According to r2SCAN50, PbCd4SeTe4 (R3m, rhombohedral) has an atomic volume of 35.2 Å^3/atom.

At the r2SCAN+SOC level, molybdenum trisulphide (MoS3) (Imma, orthorhombic) shows an atomic volume of 19.3 Å^3/atom.

At the HSE level, Pd3Co2AgIn2 (R3m, rhombohedral) (remark: doubtful) shows an atomic volume of 16.3 Å^3/atom.

At the vdW-DF3-opt2 level, Sc5Pb3 (P63/mcm, hexagonal) shows an atomic volume of 23.9 Å^3/atom. When it is measured, the volume is 23.90 Å³/atom (diffraction).

According to HSE, CoMg4 (Pm-3m) has an atomic volume of 21.7 Å^3/atom.

At the r2SCAN+rVV10 level, SrGe2S5 (Fd-3m, cubic) shows an atomic volume of 24.6 Å^3/atom.

At the HSE06+D3 level, HfTiPt2S8 (P2/m, monoclinic) shows an atomic volume of 20.2 Å^3/atom.

According to r²SCAN, BaTa12S16 (Cm, monoclinic) has an atomic volume of 18.7 Å^3/atom.

At the r²SCAN level, Ti6Pd5Au (Cmmm, orthorhombic) shows an atomic volume of 15.7 Å^3/atom.

At the r²SCAN level, Y2Sc2Ge2C (I4/mmm, tetragonal) shows an atomic volume of 20.8 Å^3/atom.

At the r²SCAN level, BaBS3 (P21/c) shows an atomic volume of 27.2 Å^3/atom.

At the r2SCAN+rVV10 level, Tl2PdI2Br4 (C2/m, monoclinic) shows an atomic volume of 31.1 Å^3/atom.

According to r2SCAN+rVV10, SnIrO4 (P2/m, monoclinic) has an atomic volume of 11.2 Å^3/atom.

At the r²SCAN level, tungsten dioxide (WO2) (P63/mmc, hexagonal) (non-spin-polarized) shows an atomic volume of 12.0 Å^3/atom. In the lab, WO2 (P21/c) shows a volume of 11.09 Å³/atom (diffraction).

According to MS0, CSi5 (C222) (+4.5% biaxial strain in the (010) plane) has an atomic volume of 17.3 Å^3/atom.

According to GGA-PBEsol, MgCd2SnO4 (R3m) has an atomic volume of 15.6 Å^3/atom.

At the HSE level, Sn5CdS6 (C2/m) shows an atomic volume of 24.3 Å^3/atom.

According to GGA-PBEsol, Pb2AlNbO6 (Fm-3m, cubic) has an atomic volume of 12.0 Å^3/atom.

At the r²SCAN level, Nb4Zn3 (P6/mmm, hexagonal) shows an atomic volume of 16.1 Å^3/atom.

At the r²SCAN level, CaLaAg (P-62m, hexagonal) shows an atomic volume of 31.2 Å^3/atom.

According to r²SCAN, Tb3CuSiS7 (P63, hexagonal) has an atomic volume of 20.2 Å^3/atom.

At the MACE-MPA-0 (machine-learned potential) level, Pt5PbP (P4/mmm) shows an atomic volume of 16.7 Å^3/atom.

According to EAM (force field), MoPt3 (I4/mmm, tetragonal) has an atomic volume of 15.4 Å^3/atom.

At the r²SCAN level, CsMgBi (P213, cubic) shows an atomic volume of 42.4 Å^3/atom.